Calculated properties

Ca4Pd (space group Ibam) by r²SCAN -> Bader partial charge averaged over Pd sites -2.94 e
Mg4Sb2O9 (space group P-3c1), calculated at 600 K by r²SCAN -> lattice thermal conductivity κ_L of an individual 100 nm crystallite along the a axis 3.9 W m-1 K-1, grain-interior phonon thermal conductivity parallel to b at 100 nm grain size 3.9 W m-1 K-1, intragranular κ_lat along the c axis (grain size 100 nm) 3.6 W m-1 K-1
Ni5IrGa2 (space group Pbam) by r²SCAN -> mean atomic volume 12 Å3/atom
BiNbO4 (space group Cmc21), under biaxial strain of -1.5% in the (001) plane by HSE06 -> calculated smallest direct gap 4.034 eV, elastic strain energy 5.205 meV per atom, mean in-plane normal stress in the tension-positive convention -3.744 GPa; vs lab value: BiNbO4 (P-1): optical gap 3.36 eV (at an unstated temperature, by diffuse reflectance, on a polycrystal)
Zr4Ru2Rh (space group R-3m) by r²SCAN -> imaginary part of the interband dielectric function at 3 eV 17, imaginary part of the interband dielectric function at 5 eV 15
LiAuIn2Te4 (space group I-42m) by r²SCAN+rVV10 -> energy above the convex hull 33 meV per atom, cohesive energy of the solid 3.08 eV/atom, ρ 6.04 g cm⁻³, ΔE_f with SOC -0.475 eV/atom
BiIn3Te2 (space group I4/mmm) by r²SCAN+rVV10 -> ρλ product along the least favorable axis 28.5 ×10⁻¹⁶ Ω m²
LiMgPdSb (space group F-43m) by r²SCAN -> unscreened plasma frequency 2.25 eV, √⟨v_F²⟩ 5.79 ×10⁵ m/s, electrical resistivity times electron MFP 62.5 ×10⁻¹⁶ Ω m²
Ga4Al (space group P4/mmm) by r²SCAN -> Ga-site V_zz -2.24 ×10²¹ V/m², EFG asymmetry (Ga) 0.99, magnitude of the Ga quadrupole coupling constant 9.24 MHz, position of the highest-frequency peak in the gallium NQR spectrum 5.33 MHz, Al-site V_zz -0.11 ×10²¹ V/m², EFG asymmetry (Al) 0.00
sillenite Bi12ZnO20 by r²SCAN -> density of states at the Fermi energy 0.52 per eV per atom
Hf5ZrC4N2 (space group P3m1), Cl_{C} defect (site 1 of 4), 1 out of 16 by r²SCAN+SOC -> mean density of states in a window of roughly ±0.4 eV centred on E_F 0.185 states/eV per atom
YSbS3 (space group P21/m), F_{S} defect, 2e site (0.81, 0.25, 0.97) by r²SCAN+rVV10 with HSE06 band edges -> (+/−) defect level above the top of the valence band 1.03 eV, (+/−) defect level below the bottom of the conduction band 0.35 eV
Mg12Zn2In5 (space group C2/m) by r²SCAN -> density of states at the Fermi energy 0.36 per eV per atom
ZnIn2TeS3 (space group P1) by r²SCAN+rVV10 and r²SCAN -> electron Fröhlich coupling constant 0.501, E_b (electron polaron) 16 meV, electron polaron effective mass 0.20 m_e, hole–LO-phonon Fröhlich coupling α_h 0.915, polaron binding energy for holes 29 meV, mean energy of the longitudinal polar phonons 32 meV
Hf4Ag3PdCu4 (space group Pmm2) by r²SCAN -> mean density of states in a window of roughly ±0.4 eV centred on E_F 0.417 states/eV per atom, ΔE vs. I4mm order -2.308 meV per atom
CsBa2Ta3O10 (space group P4/mmm), H_{i} defect by HSE06 -> (+/0) defect level above the top of the valence band 3.38 eV, donor ionization energy (+/0) 0.00 eV
kesterite-type Cu2ZnGeS4, calculated at 300 K by r²SCAN -> median heat-carrier MFP 160 nm, thermal-conductivity-weighted median phonon group velocity 2.7 km/s, median τ of heat-carrying phonons 50 ps
Zr3FeAl3Si2 (space group P-62m), (10-10) surface, 5.7 Å film by GGA-PBEsol -> surface energy σ 1.8 J m⁻²
Y3Cu2Ga7 (space group R-3m) by r²SCAN -> mean interband ε″ (800–2500 nm) 28
melt-quenched amorphous Nb14.5Ti10.5Te5.9O69.1 by r²SCAN (remark: a learned potential made the glass) -> static k value 25.261
CaNbO3 (011) (space group Pnma) by r²SCAN -> surface energy σ 1.4 J m⁻²
Y3Pd2Zn (space group P-3m1), neutral V_{Y} defect (next to 7 Pd, 6 Y and 1 Zn), 36-atom supercell by r²SCAN -> mean density of states in a window of roughly ±0.4 eV centred on E_F 0.644 states/eV per atom
YAlSe3 (space group Cmc21), at 600 K by r²SCAN+rVV10 -> v_median of heat carriers along the axis of largest κ 1.8 km/s, κ-weighted median phonon lifetime for transport along the most conductive direction 8.5 ps
ZnInGaTeSe3 (space group P1), calculated at 300 K by r²SCAN+rVV10 -> frequency at 50% cumulative lattice thermal conductivity for 100 nm grains 42 1/cm, frequency at 90% cumulative lattice thermal conductivity for 100 nm grains 75 1/cm